Calculated properties

1. Tl7CdCs2 in P4mm: DFT (r2SCAN) formation enthalpy -0.11 eV/atom
2. BiCa2 in I4/mmm: PET-OMAD-S (machine-learned potential) formation enthalpy -0.81 eV/atom
3. Fe11Al5O24 in P1: DFT (r2SCAN) formation enthalpy -2.14 eV/atom
4. Th5B2C2 in P2/m: DFT (r2SCAN) formation enthalpy -0.37 eV/atom
5. rhombohedral YOF in R-3m: MS2 (remark: doubtful: it includes the strain energy of another functional's geometry) formation enthalpy -4.04 eV/atom; vs experiment: formation enthalpy -1235 kJ/mol (powder, 298 K, oxide melt drop solution calorimetry)
6. Mn2Mg5O8 in Immm: DFT (r2SCAN) formation enthalpy -2.66 eV/atom
7. GaZnNb4C2 in P-6m2: DFT (r2SCAN) formation enthalpy -0.52 eV/atom
8. BiF5 (bismuth(V) fluoride) in I4/m: r2SCAN+D4 formation enthalpy -1.96 eV/atom
9. NaSbSe2 in P-1: r2SCANh formation enthalpy -0.73 eV/atom
10. FeCs2Cl5 in P4/mmm: r2SCAN+rVV10 formation enthalpy -1.82 eV/atom
11. Zn(OH)F (zinc hydroxide fluoride) in R3m: r2SCAN+rVV10 formation enthalpy -1.82 eV/atom
12. SrGeOsO5 in C2/c: DFT (r2SCAN) formation enthalpy -1.95 eV/atom
13. Al2GaScO6 in R3: WC (remark: doubtful: it includes the strain energy of another functional's geometry) formation enthalpy -2.89 eV/atom
14. GaB2N2P in P3m1: LAK formation enthalpy -0.43 eV/atom
15. K4ZnAsP in R3m: DFT-PBE formation enthalpy -0.44 eV/atom
16. CsF3 in I-42d, no spin: DFT (r2SCAN) formation enthalpy -1.51 eV/atom